{"compound": "hexagonal HfZr2", "space_group": "P6/mmm", "method": "PET-OMAD, quasi-harmonic to first order, at constant pressure (on a structure that the potential relaxed and DFT didn't)", "molar heat capacity C_p at room temperature using a machine-learning force field [J/(mol K)]": 73.5}
{"compound": "tetragonal BaZn7S8", "space_group": "P-4m2", "method": "r²SCAN, harmonic", "upper-to-lower edge frequency ratio of the lowest phonon band gap (r2SCAN, 1 if no gap)": 1, "E_ZPE (r2SCAN) [meV per atom]": 37.5, "harmonic vibrational entropy at 298 K from r2SCAN [J/(mol K)]": 494}
{"compound": "matlockite (lead chloride fluoride) (PbClF)", "measured": "standard entropy 121.8 J/(mol K) (298 K)", "method": "self-consistent phonons (a learned potential corrected by r²SCAN, on DFT's structure as the potential relaxed it when warm)", "dynamical stabilization temperature (SCPH, r2SCAN-corrected potential) [K]": 0.0, "SCPH static frequency of the lowest cell-doubling phonon at room temperature with an r2SCAN-corrected MLIP [cm^-1]": 22, "static ω(Γ) of the lowest optical branch at room temperature (SCPH, ML potential corrected to r2SCAN) [cm^-1]": 41, "minimum static SCPH frequency in the supercell at room temperature with a machine-learned potential corrected to r2SCAN [cm^-1]": 22, "SCPH vibrational entropy S_vib at room temperature (r2SCAN-corrected potential) [J/(mol K)]": 117.9, "vibrational free energy F_vib at room temperature (SCPH, r²SCAN-corrected ML potential) [meV per atom]": -41.9}
{"compound": "Sm2SbN", "space_group": "P4/nmm", "method": "PBEsol, quasi-harmonic to first order, at constant pressure", "isobaric heat capacity C_p at room temperature (PBEsol) [J/(mol K)]": 92.4}
{"compound": "Ca4Pd7Ge6", "space_group": "Im-3m", "method": "a learned potential, quasi-harmonic to first order, at constant pressure, on a structure that the potential relaxed and DFT didn't", "molar heat capacity C_p at room temperature using a machine-learning force field [J/(mol K)]": 415}
{"compound": "rhombohedral KSr3SbO6", "space_group": "R-3c", "system": "element: Sb", "method": "a learned potential, harmonic, on a structure that the potential relaxed and DFT didn't", "upper edge divided by lower edge of the lowest-frequency gap in the phonon spectrum computed with a machine-learning force field (1 without a gap)": 1.09, "E_ZP (ML potential) [meV per atom]": 54.6, "MLIP vibrational entropy S_vib at 298 K [J/(mol K)]": 256, "Sb-projected average phonon frequency ⟨ω⟩ (ML potential) [cm^-1]": 243, "√⟨u²⟩ per Cartesian direction for Sb at T = 298 K (machine-learned force field) [Å]": 0.059}
{"compound": "Li2Ti3CuBi3", "space_group": "P63/mcm", "method": "a learned potential, quasi-harmonic to first order, at constant pressure, on a structure that the potential relaxed and DFT didn't", "molar heat capacity C_p at room temperature using a machine-learning force field [J/(mol K)]": 215.1}
{"compound": "tetragonal Cu5Be3Zn2", "space_group": "P4/mmm", "method": "PET-MAD corrected by r²SCAN, by thermodynamic integration", "T_m [K]": 953, "heat of fusion by a potential corrected by DFT [kJ/mol]": 126, "ΔV/V on melting (DFT-corrected MLIP) [%]": 4.6}
{"compound": "tetragonal LiSmSiO4", "space_group": "I-4", "method": "PBEsol, harmonic, at constant volume", "isochoric heat capacity at T = 298 K from harmonic lattice dynamics (DFT-PBEsol) [J/(mol K)]": 119.7}
{"compound": "monoclinic Nb2As3P", "space_group": "Cm", "method": "PBEsol", "orientation-averaged linear thermal expansion coefficient α_L(300 K) [ppm/K]": 6.386, "Grüneisen parameter at room temperature": 1.270, "molar heat capacity at constant pressure and 300 K [J/(mol K)]": 136.80, "entropy at 298.15 K [J/(mol K)]": 159.54}
{"compound": "tetragonal CsRbH2", "space_group": "P4/mmm", "method": "LDA", "remark": "doubtful", "orientation-averaged linear thermal expansion coefficient α_L(300 K) [ppm/K]": 28.73, "Grüneisen parameter at room temperature": 0.929, "molar heat capacity at constant pressure and 300 K [J/(mol K)]": 79.64, "entropy at 298.15 K [J/(mol K)]": 134.12}
{"compound": "Fe4ZnB4", "space_group": "Pmmn", "method": "PBEsol, quasi-harmonic to first order, at constant pressure, with the electrons' part, if any", "isobaric heat capacity C_p at room temperature (PBEsol) [J/(mol K)]": 174.6}
{"compound": "chalcopyrite zinc silicon diarsenide (ZnSiAs2)", "measured": "standard entropy 129 J/(mol K) (298 K, integrated from measured Cp, low-temperature calorimetry)", "method": "PBEsol", "lowest Γ-point phonon frequency excluding acoustic modes (imaginary reported as negative) [cm^-1]": 73.11, "orientation-averaged linear thermal expansion coefficient α_L(300 K) [ppm/K]": 5.469, "Grüneisen parameter at room temperature": 0.706, "molar heat capacity at constant pressure and 300 K [J/(mol K)]": 90.24, "entropy at 298.15 K [J/(mol K)]": 121.48}
{"compound": "hexagonal yttrium(III) oxide (Y2O3)", "space_group": "P-3m1", "measured": "Y2O3 (Ia-3): linear thermal expansion coefficient 7.3 10⁻⁶/K (293 K), linear thermal expansion coefficient 8.3 10⁻⁶/K (298 K), linear thermal expansion coefficient 6.9 10⁻⁶/K (273 to 500 K); Y2O3 (bcc, Ia-3): Grüneisen parameter 1.09 (high-temperature limit, thermal expansion data); Y2O3 (bixbyite, Ia-3): heat capacity 102 J/(mol K) (300 K)", "method": "PET-OMAD-S (machine-learned potential)", "lowest Γ-point phonon frequency excluding acoustic modes (imaginary reported as negative) [cm^-1]": 138.7, "orientation-averaged linear thermal expansion coefficient α_L(300 K) [ppm/K]": 12.01, "linear thermal expansion coefficient perpendicular to the c axis at room temperature [ppm/K]": 8.280, "linear thermal expansivity along c at room temperature [ppm/K]": 19.45, "Grüneisen parameter at room temperature": 2.014, "molar heat capacity at constant pressure and 300 K [J/(mol K)]": 103.50}
{"compound": "tetragonal LuIr4B4", "space_group": "P42/n", "method": "a learned potential, quasi-harmonic to first order, at constant pressure, on a structure that the potential relaxed and DFT didn't", "molar heat capacity C_p at room temperature using a machine-learning force field [J/(mol K)]": 190.8}
{"compound": "orthorhombic LiMnO2 (lithium manganese dioxide)", "space_group": "Pmmn", "method": "harmonic phonons (r²SCAN+U, with PBEsol+U's Born charges)", "ratio of upper to lower edge of the lowest phonon band gap (r2SCAN+U, 1 if no gap)": 1, "phonon zero-point energy E_ZP from r2SCAN with a Hubbard U correction [meV per atom]": 67.6, "vibrational contribution to the entropy at T = 298 K from r2SCAN with a Hubbard U correction [J/(mol K)]": 68.8, "harmonic lattice specific heat at T = 298 K at the r²SCAN+U level [J/(mol K)]": 76.4}
{"compound": "tetragonal ZrNi2P2", "space_group": "I4/mmm", "method": "PBEsol, harmonic", "PBEsol vibrational entropy S_vib at 298 K [J/(mol K)]": 133.5, "PBEsol frequency of the softest cell-doubling mode (negative values denote imaginary modes) [cm^-1]": 72, "GGA-PBEsol frequency of the top Gamma-point phonon excluding the LO shift [cm^-1]": 455, "centroid of the PBEsol phonon density of states [cm^-1]": 236, "ZPE (PBEsol) [meV per atom]": 43.9, "edge ratio ν_high/ν_low of the lowest-frequency vibrational band gap calculated with PBEsol (1 if no gap opens)": 1.15}
{"compound": "tolovkite (IrSbS)", "space_group": "P213", "system": "element: Sb", "method": "a learned potential, harmonic, at constant volume, on a structure that the potential relaxed and DFT didn't", "lattice specific heat C_v at 298 K (harmonic phonons, ML potential) [J/(mol K)]": 67.2}
{"compound": "perovskite YTiO3", "method": "r²SCAN+U, harmonic, at constant volume", "harmonic lattice specific heat at T = 298 K at the r²SCAN+U level [J/(mol K)]": 98.5}
{"compound": "Y2IrPtP2", "space_group": "P-6m2", "method": "PET-OMAD, harmonic (on a structure that the potential relaxed and DFT didn't)", "upper edge divided by lower edge of the lowest-frequency gap in the phonon spectrum computed with a machine-learning force field (1 without a gap)": 1.53, "E_ZP (ML potential) [meV per atom]": 32.3, "MLIP vibrational entropy S_vib at 298 K [J/(mol K)]": 209.4, "lattice specific heat C_v at 298 K (harmonic phonons, ML potential) [J/(mol K)]": 138.6}
{"compound": "defect chalcopyrite CdGa2S4", "space_group": "I-4", "system": "at 6 GPa", "measured": "CdGa2S4 (I-4) at ambient pressure: heat capacity 162 J/(mol K) (300 K), standard entropy 226.1 J/(mol K) (298 K, heat capacity integration)", "method": "PET-OMAD-S (machine-learned potential)", "lowest Γ-point phonon frequency excluding acoustic modes (imaginary reported as negative) [cm^-1]": 81.37, "orientation-averaged linear thermal expansion coefficient α_L(300 K) [ppm/K]": 6.071, "Grüneisen parameter at room temperature": 0.648, "molar heat capacity at constant pressure and 300 K [J/(mol K)]": 155.19, "entropy at 298.15 K [J/(mol K)]": 204.54}
{"compound": "AlB2-type VB2", "space_group": "P6/mmm", "system": "at 5 GPa", "measured": "VB2 (AlB2 type, P6/mmm) at ambient pressure: heat capacity 46.98 J/(mol K); VB2 (P6/mmm) at ambient pressure: linear thermal expansion coefficient 7.6 10⁻⁶/K, linear thermal expansion coefficient 4.7 10⁻⁶/K (in the basal plane, 300 K, high-temperature X-ray powder diffraction)", "method": "PET-OMAD-S (machine-learned potential)", "lowest Γ-point phonon frequency excluding acoustic modes (imaginary reported as negative) [cm^-1]": 473.2, "orientation-averaged linear thermal expansion coefficient α_L(300 K) [ppm/K]": 4.299, "linear thermal expansion coefficient perpendicular to the c axis at room temperature [ppm/K]": 4.591, "linear thermal expansivity along c at room temperature [ppm/K]": 3.713, "Grüneisen parameter at room temperature": 1.105, "molar heat capacity at constant pressure and 300 K [J/(mol K)]": 44.70}
{"compound": "Nd2Ni3As4", "space_group": "P-4m2", "method": "a learned potential, quasi-harmonic to first order, at constant pressure, on a structure that the potential relaxed and DFT didn't", "molar heat capacity C_p at room temperature using a machine-learning force field [J/(mol K)]": 216.9}
{"compound": "WZ aluminium arsenide (AlAs)", "measured": "AlAs (F-43m): Grüneisen parameter 0.66 (high-temperature value, thermal expansion), heat capacity 43.2 J/(mol K) (300 K, handbook value); AlAs (sphalerite, F-43m): linear thermal expansion coefficient 5.2 10⁻⁶/K (300 to 1100 K, mean, from lattice parameter data)", "method": "PET-OMAD-S (machine-learned potential)", "lowest Γ-point phonon frequency excluding acoustic modes (imaginary reported as negative) [cm^-1]": 63.19, "orientation-averaged linear thermal expansion coefficient α_L(300 K) [ppm/K]": 2.341, "linear thermal expansion coefficient perpendicular to the c axis at room temperature [ppm/K]": 3.691, "linear thermal expansivity along c at room temperature [ppm/K]": -0.358, "Grüneisen parameter at room temperature": 0.305, "molar heat capacity at constant pressure and 300 K [J/(mol K)]": 44.36}
{"compound": "rhombohedral PrCoO3 (praseodymium cobaltate)", "space_group": "R-3c", "method": "PBEsol, harmonic, at constant volume", "isochoric heat capacity at T = 298 K from harmonic lattice dynamics (DFT-PBEsol) [J/(mol K)]": 99.5}
{"compound": "orthorhombic HfBeB", "space_group": "Pmmm", "method": "PET-MAD, harmonic (on a structure that the potential relaxed and DFT didn't)", "upper edge divided by lower edge of the lowest-frequency gap in the phonon spectrum computed with a machine-learning force field (1 without a gap)": 1.99, "E_ZP (ML potential) [meV per atom]": 71.9, "MLIP vibrational entropy S_vib at 298 K [J/(mol K)]": 55.2, "lattice specific heat C_v at 298 K (harmonic phonons, ML potential) [J/(mol K)]": 54.6}
{"compound": "tetragonal LaAcAl2O6", "space_group": "P4/mmm", "system": "at: M", "method": "r²SCAN, harmonic, at constant volume", "constant-volume heat capacity at 298 K (r2SCAN, harmonic approximation) [J/(mol K)]": 189}
{"compound": "orthorhombic CuNiPt2O6", "space_group": "Immm", "method": "PET-OMat, harmonic, at constant volume, on a structure that the potential relaxed and DFT didn't", "lattice specific heat C_v at 298 K (harmonic phonons, ML potential) [J/(mol K)]": 187}
{"compound": "cubic KB6 (potassium hexaboride)", "space_group": "Pm-3m", "method": "PBEsol, quasi-harmonic to first order, at constant pressure", "isobaric heat capacity C_p at room temperature (PBEsol) [J/(mol K)]": 106.4}
{"compound": "B2 ScAg", "space_group": "Pm-3m", "method": "PET-OMAD-S (machine-learned potential)", "orientation-averaged linear thermal expansion coefficient α_L(300 K) [ppm/K]": 15.25, "Grüneisen parameter at room temperature": 1.894, "molar heat capacity at constant pressure and 300 K [J/(mol K)]": 49.28, "entropy at 298.15 K [J/(mol K)]": 80.96}
{"compound": "trigonal PmTiSbO6", "space_group": "P312", "method": "PBEsol, quasi-harmonic to first order, at constant pressure, with the electrons' part, if any", "isobaric heat capacity C_p at room temperature (PBEsol) [J/(mol K)]": 171.9}
{"compound": "cubic ZnO (zinc monoxide)", "space_group": "F-43m", "measured": "ZnO (P63mc): linear thermal expansion coefficient 3 10⁻⁶/K (ceramic, 298 K, 0.5% porosity), Grüneisen parameter 0.81; ZnO (hexagonal, P63mc): heat capacity 40.2 J/(mol K) (single crystal); ZnO (zincite, P63mc): standard entropy 43.9 J/(mol K) (298 K)", "method": "PBEsol", "orientation-averaged linear thermal expansion coefficient α_L(300 K) [ppm/K]": 3.158, "Grüneisen parameter at room temperature": 0.493, "molar heat capacity at constant pressure and 300 K [J/(mol K)]": 40.18, "entropy at 298.15 K [J/(mol K)]": 45.28}